tetragonal CsAuBr3 perovskite (I4/mmm): theory against experiment

Band gap: calculated: PBE 0.75 eV; r2SCAN with its own U and V, on the r2SCAN+rVV10 structure 0.13 eV; PBEsol 0.36 eV; HLE17, on the r2SCAN+rVV10 structure 0.29 eV; HSE06@PBE 1.05 eV; TASK 0.50 eV; PBEsol-1/2, on the r2SCAN+rVV10 structure 0.74 eV; LDA 0.06 eV; WC 0.55 eV; r2SCAN 0.67 eV; B3LYP, on the r2SCAN+rVV10 structure 1.06 eV; PBE0 2.22 eV; revPBE+D3(BJ) 0.40 eV; r2SCANh, on the r2SCAN+rVV10 structure 0.75 eV | expt.: 1.6 eV (optical measurement)
Lattice constant c: calculated: r2SCAN0 11.5 Å; vdW-DF-cx 11.27 Å; rev-vdW-DF2 11.34 Å; revTPSS 11.54 Å; HSE06 11.73 Å; PBE0 11.71 Å; HSE06+D3 11.28 Å; BLYP 12.27 Å; rVV10 11.37 Å; PBE 11.79 Å; vdW-DF2 11.74 Å; LDA 10.93 Å; r2SCAN 11.49 Å; PBEsol 11.27 Å | expt.: 11.308 Å (tetragonal distorted perovskite, powder X-ray diffraction)
Lattice constant a: calculated: r2SCAN+D3 7.713 Å; RPBE 8.418 Å; r2SCAN0 7.859 Å; BLYP 8.262 Å; revPBE+D3 7.783 Å; HSE06+D3 7.674 Å; AM05 7.801 Å; PBEsol 7.643 Å; LDA 7.486 Å; PBE0 7.964 Å; r2SCAN 7.796 Å; HSE06 7.928 Å; PBE 7.937 Å; LAK 7.912 Å | expt.: 7.759 Å (tetragonal distorted perovskite, powder X-ray diffraction); 7.787 Å (tetragonal distorted perovskite, single crystal, 298 K, single-crystal X-ray diffraction)